Formula, System, Method, Isotropic Eliashberg T_c [K], "Anisotropic Migdal–Eliashberg critical temperature T_c (r²SCAN, SOC-corrected where applicable) [K]", Electron-phonon coupling parameter λ_el-ph, "Logarithmic average phonon frequency ω_log in r2SCAN, including any spin-orbit correction [meV]", "r2SCAN electronic specific heat coefficient γ, including any spin-orbit correction [mJ/(mol K²)]", "Defect-free London length λ_L calculated with r2SCAN, including the spin-orbit correction if any [nm]", experimental value
pyrite-type iridium ditelluride, spin-orbit: if heavy, "Eliashberg theory (on r2SCAN's linear response, with PBEsol's spin-orbit correction)", 9.6, 10.3, 1.27, 9.5, 13.13, 88, "IrTe2 (C2/m): Sommerfeld coefficient 1.8 mJ/(mol K²) (at low temperatures, from the heat capacity, on a polycrystal)"